Calculated properties

## HfMnIr2 [P4/mmm]
r²SCAN results
shear modulus: 102 GPa
Young's modulus: 264 GPa
Poisson ratio: 0.30
density: 16.5 g/cm³
universal anisotropy index: 0.73

## cubanite (CuFe2S3)
r²SCAN results
shear modulus: 25.4 GPa
Young's modulus: 67.9 GPa
Poisson ratio: 0.34
density: 4.09 g/cm³
hydrostatic bulk modulus: 70.1 GPa
universal anisotropy index: 0.18
measured: density = 4.028 g/cm³ (cubanite, orthorhombic, 298 K, X-ray cell volume), bulk modulus = 55.3 GPa (orthorhombic cubanite, single crystal, 300 K, single-crystal X-ray compression)